{"compound": "KLuO2", "space_group": "R-3m", "method": "an estimate of Ce³⁺'s light (r2SCAN+U ΔSCF and a learned potential's force constants, scaled to measurement)", "estimated E_em (Ce³⁺, 5d→4f) [eV]": 2.01}
{"compound": "NaGdI4", "space_group": "P2/m", "method": "an estimate of Ce³⁺'s light (PBEsol ΔSCF and a learned potential's force constants, scaled to measurement)", "estimated E_em (Ce³⁺, 5d→4f) [eV]": 2.87}